derived from the RPA on formation and cohesion (on PBEsol's orbitals) predicts that Li<sub>7</sub>VN<sub>4</sub> (lithium nitridovanadate) (P4<sub>2</sub>/nmc, no. 137) has a formation energy per N atom by the RPA of -2.43 eV.

linear response in r2SCAN predicts that Al1 Re1 Tc2 Th2 (Cmcm, no. 63) has an electron-phonon coupling λ of 0.74.

r2SCAN+U gives a neutral O monovacancy in Mn1 O6 Sb1 Tl1 (P312, no. 149) (under oxygen-rich conditions) a formation energy of 3.36 eV.

DFT (PBEsol) predicts that TiSiC2 (P-4m2) has a lattice constant a of 3.176 Å, a lattice constant c of 4.606 Å, a density of 3.572 g/cm³, a mean distance to the nearest neighbour of 1.936 Å, a shortest distance from Si to its first shell of neighbours of 1.909 Å and a longest distance from Si to its first shell of neighbours of 1.909 Å.

r2SCAN meta-GGA gives Al4 As6 Ga3 Si3 (R3m, no. 160) a density of 3.95 g/cm³, an energy above competing phases of 46 meV/atom, a cohesive energy of 3.76 eV/atom and a states at Fermi level of 0.14 per eV per atom.

VASP (PBEsol) predicts that magnesium-doped GaP with a dopant concentration of 10^15.5 cm⁻³, grown at 600 °C and anion share 0.7 (remark: in holes, at the solubility limit) has a log10 of the doping limit per cm³ of 18.01.

r2SCAN meta-GGA predicts that Co1 Li4 O4 (P-1, no. 2) has a density of 2.86 g/cm³, an energy above competing phases of 56 meV/atom and a cohesive energy of 4.26 eV/atom.

r2SCAN meta-GGA predicts that KFeOSe (Ima2) has a net magnetic moment of 0.00 μB/atom.

In the lab, unstrained TiAl (phase not stated) shows a resistivity of 48.5 μΩ cm (fused sample). DFT (PBEsol) predicts that γ-TiAl (P4/mmm) (+3% biaxial strain in the (001) plane, other dimensions held) has a phonon-limited resistivity at 300 K of 22.5 μΩ cm.

DFT (PBEsol) gives hcp Mg (P63/mmc) (+1.5% biaxial strain in the (0001) plane) a resistivity times mean free path, ρλ (in the basal plane) of 9.802 10⁻¹⁶ Ω m², a resistivity times mean free path, ρλ (along c) of 9.096 10⁻¹⁶ Ω m² and a mean in-plane stress, positive in tension of 1.161 GPa.

When ZrC (Fm-3m) at ambient pressure is measured, the shear modulus is 170 GPa (single crystal) and the Young's modulus is 400 GPa (298 K). When ZrC (cubic, Fm-3m) at ambient pressure is measured, the C11 is 472 GPa (single crystal, 298 K) and the C12 is 98.7 GPa (single crystal, 298 K). DFT (PBEsol) gives rock-salt zirconium monocarbide (under an applied pressure of 8 GPa) a density of states within about 0.2 eV of the Fermi level of 0.150 states/eV per atom, a mean Fermi velocity of 5.617 10⁵ m/s, a shear modulus (Hill average) of 183.1 GPa, a Young's modulus (Hill average) of 447.5 GPa, an elastic constant C11 of 567.9 GPa and an elastic constant C12 of 118.1 GPa.

r2SCAN meta-GGA predicts that Na2 O5 Pb2 (Cmcm, no. 63) has a net magnetic moment of 0.00 μB/atom.

HSE06 hybrid DFT predicts that LiLaRu2O6 (P4/mmm) (at 20 GPa) has a theoretical band gap of 0.00 eV.

r2SCAN+rVV10 predicts that As2 Be1 Mg1 Zn1 (P3m1, no. 156) has a formation energy of -0.37 eV/atom.

r2SCAN meta-GGA gives Ca1 Cu1 Si1 (P6<sub>3</sub>/mmc, no. 194) a formation energy of -0.42 eV/atom.

r2SCAN meta-GGA gives Cs3 F12 I1 P2 (R-3c, no. 167) a formation energy of -2.90 eV/atom.

r2SCAN+rVV10 predicts that Be1 Br4 Zn1 (I222, no. 23) has a volume of 28.2 Å³/atom.

r2SCAN meta-GGA gives B3 Co4 P1 (P2<sub>1</sub>/m, no. 11) a density of 7.16 g/cm³, a cohesive energy of 5.39 eV/atom and a states at Fermi level of 0.242 per eV per atom.

a fit to the RPA's screening (on r2SCAN's bands) gives dolomite-type MgCd(CO3)2 (R-3) an inverse range of the screening of 1.49 Å⁻¹.

Measurements on Sc3InB (Pm-3m) find a volume of 18.96 Å³/atom (diffraction). DFT (PBE) gives antiperovskite Sc<sub>3</sub>InB a volume of 20.6 Å³/atom.

r2SCAN+rVV10 gives ordered Mg<sub>2.5</sub>Zn<sub>0.5</sub>As<sub>2</sub> (Pm, no. 6) a theoretical band gap of 0.92 eV.

PET-MAD-S 1.6 (machine-learned potential) gives Li1 Lu1 (Pm-3m, no. 221) a shear modulus (Hill average) of 21.88 GPa, a Young's modulus (Hill average) of 57.45 GPa, an elastic constant C11 of 73.34 GPa, an elastic constant C12 of 40.14 GPa, an elastic constant C44 of 26.32 GPa and a Poisson's ratio (Hill average) of 0.313.

PET-OMat-S (machine-learned potential) gives Cu1 Ir1 W2 (Pmm2, no. 25) a lowest optical phonon at the zone centre (negative if imaginary) of 81.24 cm⁻¹.

strained cells' stresses (r2SCAN+rVV10) predicts that Ge2BiP3 (Pnma) (temperature: 300, bands: hse06, carriers: holes, doping: 19) has a longitudinal modulus, as AMSET was given it of 61 GPa.

r2SCAN meta-GGA gives Al1 F6 Li2 Rb1 (R-3, no. 148) a density of 2.89 g/cm³ and a cohesive energy of 4.74 eV/atom.

PBE with independent particles and HSE06's gap, where absorption reaches 1 per μm gives Lu1 O3 Pm1 (Cm, no. 8) (gap: HSE06, wavelength: 589, thickness: 500) (remark: by direct transitions alone, 0.18 eV above the indirect gap) a photon energy at which absorption reaches 1 per μm of 5.37 eV.

DFT (PBEsol) predicts that LaScO<sub>3</sub> (lanthanum scandate) (P-6m2, no. 187) has a lowest optical phonon at the zone centre (negative if imaginary) of 110.1 cm⁻¹, a mean electronic relative permittivity of 4.006, a mean lattice thermal conductivity at 300 K of 9.947 W/(m K), a lattice thermal conductivity across the c axis at 300 K of 8.935 W/(m K), a lattice thermal conductivity along the c axis at 300 K of 11.97 W/(m K) and a mean lattice thermal conductivity at 300 K with a single isotope of each element of 9.950 W/(m K).

In experiments on In (I4/mmm), the volume is 25.49 Å³/atom (diffraction). r2SCAN meta-GGA gives body-centered tetragonal indium a volume of 26.4 Å³/atom.

r2SCAN meta-GGA gives RbTaF<sub>6</sub> (rubidium hexafluorotantalate) (R-3, no. 148) a density of 4.86 g/cm³, an energy above competing phases of -58 meV/atom and a cohesive energy of 5.27 eV/atom.

r2SCAN meta-GGA predicts that SrRh4Ga3Ge3 (P-6m2) has a density of 8.36 g/cm³, a cohesive energy of 4.50 eV/atom and a states at Fermi level of 0.53 per eV per atom.

HSE06 hybrid DFT gives Ca1 Cl4 Ge1 La2 (R-3m, no. 166) a theoretical band gap of 0.67 eV.

r2SCAN+rVV10 predicts that Nb1 Pb1 Se2 (P-6m2, no. 187) has a formation energy of -0.84 eV/atom.